DFT results

HSE06 predicts that V_S in Sc2SeS2 (No. 71) (remark: further charges may be stable) has a (+/2+) charge transition level above the VBM of 1.69 eV, a (+/2+) charge transition level below the CBM of 0.44 eV, a (0/+) charge transition level above the VBM of 2.07 eV and a donor ionization energy (0/+) of 0.06 eV.

r²SCAN+rVV10 gives SrPr2Se4 (I-42d) (remark: 4f levels left out) an energy above the convex hull of 0.0 meV per atom and a density of 6.15 g/cm^3.

LDA gives CaCdGa3 (I-4m2) a lowest zone-center optical phonon frequency (negative if imaginary) of 50.25 cm^-1.

r²SCAN+rVV10 predicts that Fm-3m Ag(100) deposited on Cmcm YGe3(001) has a work of interfacial separation of 1.78 J/m^2, a closest atomic contact across the interface of 2.52 Å and a contact potential difference Φ(Ag) − Φ(YGe3) of 0.233 eV.

r2SCAN gives NdPtSn (No. 62) a NN Pt–Sn separation of 2.72 Å and a NN Nd–Pt separation of 3.10 Å.

vdW-DF-C09 predicts that Ca2LaPt2 (No. 139) has a DOS within ~0.4 eV of E_F of 0.638 states/eV per atom.

r²SCAN+rVV10 predicts that Rb3SmTb2Te6 (No. 12) has an a-axis hole effective mass of 0.38 m₀, an effective hole mass parallel to b of 0.38 m₀ and a hole effective mass perpendicular to the ab plane of 2.5 m₀.

PBEsol gives Cs2GeCl5Br (I4mm) an atomic volume of 30 Å^3/atom.

r²SCAN+rVV10 predicts that C7H6N2 (No. 4) has a m_n* at 8° to the bc-plane normal of 2.1 m₀, an electron effective mass at 8° from the c axis of 5.0 m₀ and an electron m* (∥ b) of 8.9 m₀.

r2SCAN gives neutral Vac_Co in VCoSi (No. 62) (cobalt chemical potential at its upper limit) a formation energy of 2.0 eV.

r²SCAN + spin-orbit coupling predicts that CdSiAsP (No. 9) has an intrinsic conductivity normalised by the relaxation time τ at 900 K of 0.00063 ×10¹⁸ per Ω m s.

r2SCAN predicts that Li6TlNbO6 (No. 166) has an energy above the convex hull of 26 meV per atom, a crystal binding energy relative to isolated atoms of 4.69 eV atom⁻¹, a density of 5.08 g/cm^3 and a ΔE_f with SOC of -2.182 eV atom⁻¹.

r²SCAN + spin-orbit coupling gives Ba3Hf2S7 (No. 139) (remark: The undoped crystal's own electrons and holes change the coefficient by 10 μV/K or more up to 10¹⁸ per cm³ at 900 K, and the second set's often at heavier doping and lower temperature too. Those values hang on the gap, and on giving electrons and holes the same relaxation time. r2SCAN usually makes a gap too narrow. HSE06 gives these bands a gap of 1.49 eV) a Seebeck coefficient along a at zero doping and T = 600 K of -762 μV K⁻¹, a Seebeck coefficient along a at zero doping and T = 900 K of -515 μV K⁻¹, an intrinsic S_cc(600 K) of 1080 μV K⁻¹ and an intrinsic S_cc(900 K) of 799 μV K⁻¹.

r2SCAN gives Zr3NiPtAuAl3 (No. 174) (remark: metallic, and in good metals electrons carry most of the heat) a Pugh ratio (K/G) of 2.31, a P-wave velocity V_P of 5.30 km/s, a shear wave velocity of 2.78 km/s, an average sound velocity of 3.11 km/s, a Debye temp. of 357 K and a glass limit of κ_lat of 0.90 W/(m·K).

HSE06 predicts that Cl on O's site in BaZn2O3 (Immm) (site 2c at 0.5 0.5 0) has a (0/+) charge transition level above the VBM of 3.15 eV and a donor ionization energy (0/+) of 0.00 eV.

r2SCAN predicts that Cs2GeBr6 (No. 225) has an atomic volume of 35 Å^3/atom.

HSE06 predicts that K3Y3ZrS8 (No. 166) has a calculated E_g (direct) of 2.79 eV and a calculated energy gap including spin-orbit interaction of 2.76 eV.

r2SCAN gives Zr3Ir2AuZn3 (No. 189) an absorptive part of the interband relative permittivity at 3 eV of 14 and an absorptive part of the interband relative permittivity at 5 eV of 11.

r²SCAN+rVV10 gives Cs2PtI2Cl4 (I4/mmm) a magnitude of C_Q(I) of 1931 MHz, a highest NQR transition frequency for I of 579 MHz, a main component V_zz of the EFG tensor at Cl of 21.8 ×10²¹ V/m², a Cl quadrupolar asymmetry parameter η_Q of 0.00, a magnitude of C_Q(Cl) of 43.0 MHz and a highest NQR transition frequency for Cl of 21.5 MHz.

r2SCAN gives Hf2ZrPt (No. 123) a CIELAB lightness L* of 83, a CIE a* of 0.00, a b* (CIELAB color) of 7 and a C* of 7.

Experimentally, HgS (F-43m) has a volume of 25.05 Å³/atom (diffraction). r2SCAN gives rocksalt HgS (No. 225) an atomic volume of 21 Å^3/atom.

PET-OMAD-S (machine-learned potential) predicts that Ag2HgGeS2Te2 (No. 42) (lattice fixed to that of Ag2HgSnS2Te2) has a lowest zone-center optical phonon frequency (negative if imaginary) of 16.78 cm^-1.

r²SCAN+SOC predicts that In_Ge (site 1 of 4) in Ge3C2 (No. 119) (dopant: In, 3.33%) has a DOS within ~0.4 eV of E_F of 0.080 states/eV per atom.

PET-OMat-S (machine-learned potential) predicts that Y2Ru3Au (No. 166) has a G_Hill of 46.36 GPa, a Hill Young's modulus E_H of 126.2 GPa, an elastic constant C11 of 217.4 GPa, an elastic constant C12 of 151.5 GPa, an elastic constant C13 of 104.5 GPa and an elastic constant C33 of 217.2 GPa.

r²SCAN + spin-orbit coupling gives holes in Ca2TiO4 (I4/mmm) a thermopower at 900 K for a doping level of 1e+18 cm⁻³ of 781 μV K⁻¹, a thermopower at 900 K for a doping level of 1e+19 cm⁻³ of 583 μV K⁻¹, a thermopower at 900 K for a doping level of 1e+20 cm⁻³ of 386 μV K⁻¹ and a thermopower at 900 K for a doping level of 1e+21 cm⁻³ of 198 μV K⁻¹.

GAM predicts that Mg2PAs3 (Cmc21) has an effective mass of electrons of 0.60 m₀.

HSE06 + spin-orbit coupling predicts that the InGaP (In content 50%)/In0.75Al0.0625Ga0.1875P heterojunction (substrate: GaAs(001)) has a band offset CBM(In0.75Al0.0625Ga0.1875P) − CBM(In0.5Ga0.5P) of -0.167 eV, a band offset VBM(In0.5Ga0.5P) − VBM(In0.75Al0.0625Ga0.1875P) of -0.0670 eV, a calculated E_g(In0.5Ga0.5P) of 1.94 eV and a calculated E_g(In0.75Al0.0625Ga0.1875P) of 1.71 eV.

r2SCAN predicts that orthorhombic perovskite SrNbO3 has an optical absorption per unit volume of a small spherical particle in water between 400 and 700 nm of 11 μm²/μm³ and an optical absorption per unit volume of a small spherical particle in water between 700 and 1350 nm of 52 μm²/μm³.

LDA gives CrFeIr2 (No. 10) a DOS within ~0.2 eV of E_F of 1.035 states/eV per atom and a highest spin magnetic moment among all atomic sites of 0.000 μ_B.

r²SCAN+rVV10 predicts that R-3m PdCoO2(01-12) deposited on Imma Zn2SnO4(100) [spinel (110)] has a closest atomic contact across the interface of 1.86 Å and a potential step due to the interface dipole of -0.04 eV.

r²SCAN+rVV10 predicts that AgCuCdSnSe4 (No. 82) has a formation energy ΔE_cp relative to the most competing phases of 10 meV per atom and a crystal binding energy relative to isolated atoms of 3.28 eV atom⁻¹.

HSE06 predicts that AuAg3 (I4/mmm) (-3% biaxial strain in the (001) plane) has a lowest zone-center optical phonon frequency (negative if imaginary) of 84.90 cm^-1.